First-principles data

formula; space group; case; method; remark; result; experiment
tetragonal LiCoGe; P4/nmm; -; PET-OMat, harmonic, on a structure that the potential relaxed and DFT didn't; -; "lowest zone-center optical phonon frequency (MLIP, imaginary shown as negative) 131 cm-1; highest zone-centre mode wavenumber from an ML force field neglecting LO/TO splitting 328 cm-1; MLIP-predicted frequency of the softest cell-doubling mode (negative for an unstable mode) 30 cm-1; imaginary soft-mode frequency from an ML potential (most negative value, 0 if none) 0 cm-1; MLIP maximum phonon frequency 336 cm-1; mean phonon frequency ⟨ω⟩ (MLIP) 226 cm-1"; -
tetragonal Ba2Eu2ON2; I4/mmm; -; r2SCAN+rVV10; the magnetic order is undecided; "highest magnetic moment on any atom 6.43 Bohr magnetons; magnetization 1.07 T; magnitude of the spin polarisation P at the Fermi energy 86 %; magnetic energy difference ΔE = E_other − EFM (lowest-energy other order) 1 meV per magnetic atom"; -
hexagonal Zr3S2; P-62m; -; r²SCAN; -; mean atomic volume 20.0 Å³ per atom; -
LaCd2; P6/mmm; -; r²SCAN; -; "D_calc 7.53 g/cm3; energy above the lowest-energy combination of other phases -41 meV per atom; E_coh 2.44 eV/atom; density of states at the Fermi energy 0.69 per eV per atom"; -
monoclinic Ti3C2; C2/m; -; r²SCAN; -; "D_calc 4.59 g/cm3; E_coh 6.76 eV/atom; density of states at the Fermi energy 0.423 per eV per atom"; -
orthorhombic EuOsB4; Cmmm; -; r²SCAN; -; net magnetization 1.05 μB/atom; -
orthorhombic Rb2AuSb; Cmcm; -; r2SCAN+rVV10; -; conduction-band effective mass 0.42 m_e; -
tetragonal KLaFe2O5; P4/mmm; -; r2SCAN+U; -; "D_calc 5.13 g/cm3; energy above the lowest-energy combination of other phases 28 meV per atom"; -
spinel Y2CdSe4; -; -; r2SCAN+rVV10; -; "D_calc 5.05 g/cm3; energy above the lowest-energy combination of other phases 3 meV per atom; E_coh 4.74 eV/atom"; -
orthorhombic Y3Fe4Ni2Ge3Si3; Imm2; -; r²SCAN; -; "shear modulus of elasticity 69 GPa; Young modulus 174 GPa"; -
rhombohedral TlBa2TaO6; R-3; -; HSE06; -; calculated minimum direct band gap 4.07 eV; -
CuFeO(PO4); C2/c; double counting: following, kelvin: 600; PBEsol+DMFT at 600 K; -; magnetic-ion contribution to the states at the poorer edge of the DMFT gap (0 if there is no gap or a wide band sets it) 6 %; -
cubic BAs; F-43m; -; PBE; -; mean atomic volume 14.0 Å³ per atom; volume 13.63 Å³/atom (diffraction)
tetragonal ordered LiMg0.5Zn0.5Sb; P-4m2; -; r²SCAN; -; mean atomic volume 22.8 Å³ per atom; -
Cr2AsPS8; -; sheet; PBEsol; -; net magnetization 0.50 μB/atom; -
rhombohedral Mg3S2; R32; -; LDA; -; E_f -0.66 eV/atom; -